Calculated properties

Experimentally, TaC (Fm-3m) has a plasma energy of 7.9 eV (fit to optical phase data). We ran r2SCAN on rock-salt TaC (Fm-3m) and found that its DOS within ~0.2 eV of EF is 0.300 states/eV per atom, its mean Fermi velocity ⟨vF⟩ is 9.977 10⁵ m/s, its orientationally averaged unscreened plasma frequency is 8.453 eV and its mean ρ0 × λ over crystal directions is 6.976 10⁻¹⁶ Ω m².

We ran M06-SX on La3HfN2 (I4/mmm, #139) and found that its DOS within ~0.2 eV of EF is 0.568 states/eV per atom.

When CdBi2O6 (C2/m, #12) is calculated with LDA (remark: doubtful: the average over energy may be far from the value at the Fermi level itself, and can even change the other way), the DOS within ~0.2 eV of EF is 0.413 states/eV per atom.

We ran BEEF-vdW on Ca2AuCu3 (Cm, #8) (on the lattice of Ca2AuZn3) and found that its DOS within ~0.2 eV of EF is 0.391 states/eV per atom.

We ran LDA on Pt2Cu3Au3 (Pm, #6) (Pm order with 33% unlike pairs) and found that its DOS within ~0.2 eV of EF is 0.383 states/eV per atom.

When TiSeTe (P63mc, #186) is calculated with LDA, the DOS within ~0.2 eV of EF is 0.456 states/eV per atom.

We ran HSE06 on RhCo7 (P-6m2, #187) (+2.4% biaxial strain in the (11-20) plane, other dimensions held) and found that its DOS within ~0.2 eV of EF is 0.300 states/eV per atom, its spin polarisation in the vicinity of the Fermi level is -35.94 % and its largest local spin magnetic moment μ_spin is 2.144 μB.

We ran r2SCAN on Co2AlGe2 (P-3m1) and found that its DOS within ~0.2 eV of EF is 0.375 states/eV per atom, its orientationally averaged unscreened plasma frequency is 4.106 eV, its ħω_p,ab is 4.381 eV, its intraband plasma frequency ωp (E ∥ c) is 3.491 eV, its mean ρ0 × λ over crystal directions is 15.30 10⁻¹⁶ Ω m² and its ρ0λ within the basal plane is 13.37 10⁻¹⁶ Ω m².